Computed values

Calculations on monoclinic V₂OBr₃ (space group P2₁/m) with r2SCAN+U+rVV10 yield a Curie Weiss temperature of -353 K.
With r2SCAN meta-GGA, we obtain for monoclinic AgPdZr₂F₁₁ (space group C2/m) a Curie Weiss temperature of -15 K.
Calculations on monoclinic (VO)₂(SeO₃)₂·5H₂O (space group C2/c) with r2SCAN+U+rVV10 yield a Curie Weiss temperature of -3.3 K.
With r2SCAN meta-GGA, we obtain for monoclinic GdNpO₅ (space group C2/c) a Curie Weiss temperature of -1.3 K.
With r2SCAN meta-GGA, we obtain for monoclinic TlCoHfS₃ (space group P2₁/m) (remark: With all its spins parallel, the crystal lies 30 meV per spin above this order in r2SCAN, which is far less than in the model. So its spins don't follow the model, and none of these values can be relied on) a Curie Weiss temperature of -333 K.
Calculations on monoclinic chromium metaphosphate (space group Cc) with r2SCAN+U yield a Curie Weiss temperature of 2.3 K.
Calculations on tetragonal Gd₂Zn₂SbAsO₂ (space group P4mm) with r2SCAN meta-GGA yield a Curie Weiss temperature of -28 K.
With r2SCAN+U, we obtain for monoclinic MnScF₇ (space group P2₁) a Curie Weiss temperature of -3.3 K.
Calculations on monoclinic RbBiMnTe₃ (space group P2₁/m) with r2SCAN meta-GGA yield a Curie Weiss temperature of -714 K.
With r2SCAN meta-GGA, we obtain for orthorhombic ZrCoNi (space group Imma) a Curie Weiss temperature of 547 K.
With r2SCAN meta-GGA, we obtain for hexagonal FrCr₃Se₃ (space group P6₃/m) a Curie Weiss temperature of -1430 K, a magnon bandwidth of 222 meV and a slowest magnon speed of 7.0 km/s.
Calculations on CoMnB2O5 (space group P-1) with r2SCAN+U yield a Curie Weiss temperature of -42 K.
With r2SCAN+rVV10, we obtain for C12H16N4NiO4S (space group C2/c) a Curie Weiss temperature of 0.090 K.
In the lab, CaV2O4 (Pnma) shows a Curie-Weiss temperature of -418 K (from the magnetic susceptibility, on a single crystal). Calculations on rhombohedral CaV₂O₄ (space group R3m) with r2SCAN+U yield a Curie Weiss temperature of -77 K.
With r2SCAN meta-GGA, we obtain for cubic Ra₂AcOsO₆ (space group Fm3̄m) a Curie Weiss temperature of -260 K.
Calculations on orthorhombic Co₂Mn₃O₈ (space group Pmn2₁) with r2SCAN meta-GGA yield a Curie Weiss temperature of -305 K.
With r2SCAN meta-GGA, we obtain for Ba3SrRu2O9 (space group C2/c) a Curie Weiss temperature of -293 K.
With r2SCAN+U, we obtain for tetragonal Nb₂VO₆ (space group P4₂/mnm) a Curie Weiss temperature of -43 K.
With r2SCAN+U, we obtain for tetragonal MnGe₂O₆ (space group P4₂/mnm) a Curie Weiss temperature of 15 K.